Calculated properties

Formula & Symmetry & System & experiment & Theory & Remark & Result \\
\hline
Ti3W & Fm-3m, #225 & - & - & DFT-r2SCAN & - & volume magnetization μ0M 0.38 T; Fermi-level spin polarization 16 % \\
GaAs & - & defect pair of a substitutional magnesium impurity at the gallium site and a vacancy on the gallium sublattice & - & DFT-HSE06 & Mg_Ga–v_Ga can rearrange into a lower defect; v_Ga can rearrange into a lower defect & pair binding energy for Fermi level in the middle of the gap (positive means attraction) -0.09 eV; pair binding energy for Fermi level at the conduction band minimum (positive means attraction) -0.78 eV \\
Cs3NaV2Br9 & C2/m, #12 & - & - & r2SCAN+U+rVV10 & - & minimum V–Br interatomic distance 2.53 Å; minimum Na–Br interatomic distance 2.83 Å; minimum Cs–Br interatomic distance 3.75 Å \\
SiTe & Cmc2_1, #36 & - & - & DFT (LDA) & - & compression modulus 33 GPa \\
TlMnVBr6 & C2, #5 & - & - & DFT-HSE06 & - & calculated electronic band gap 1.71 eV \\
CdSnBi2 & Fm-3m & - & - & r2SCAN+rVV10 & - & enthalpy of formation 0.17 eV per atom \\
MgIrPdSn & F-43m, #216 & - & - & DFT-r2SCAN & - & Drude plasma energy ħΩ_p 6.45 eV; √⟨v_F²⟩ 7.50 ×10⁵ m/s; ρλ 9.59 ×10⁻¹⁶ Ω m² \\
khatyrkite (CuAl2) & - & - & volume 14.96 Å³/atom (diffraction) & PBEsol, at 300 K with vibrations, on the crystal relaxed again in that & - & mean atomic volume 14.7 A^3/atom \\
cubic V3Sn(110)/cubic BeS(110) & - & - & - & r2SCAN+rVV10 & - & shortest interfacial contact distance 2.26 Å; interface dipole -0.357 eV \\
Sc2MoRh5B2 & P4/mbm, #127 & - & - & DFT-r2SCAN & - & minimum Rh–B interatomic distance 2.17 Å; minimum Mo–Rh interatomic distance 2.68 Å; minimum Sc–B interatomic distance 2.70 Å \\
Mn3Pd4Ag & Pmmm & - & - & DFT-r2SCAN & - & Ag-site Vzz -2.97 ×10²¹ V/m²; EFG asymmetry parameter η at the Ag site 0.91 \\
Fe5Pt6Zn & C2/m, #12 & - & - & DFT-r2SCAN & - & net magnetization 1.51 μ_B/atom \\
YFeGa & P4/nmm & -1% biaxial strain in the (110) plane & - & DFT-r2SCAN & - & relative change in the (110) interplanar spacing 0.452 % \\
LaCm2N3 & C2/m, #12 & - & - & DFT-r2SCAN & - & ρλ figure of merit along the worst transport axis 129 ×10⁻¹⁶ Ω m²; spin polarisation of the current 97 % \\
GdGaGe2O7 & P2_1/c, #14 & at a temperature of 600 K & - & DFT-r2SCAN & - & cubic force at classical thermal amplitudes (% of harmonic) 20; percent of heat-carrying phonon scattering due to four-phonon processes 10; coherence contribution to lattice thermal conductivity in percent 28 \\
MoFe2B4 & Immm, #71 & - & - & DFT-r2SCAN & - & enthalpy of formation -0.32 eV per atom \\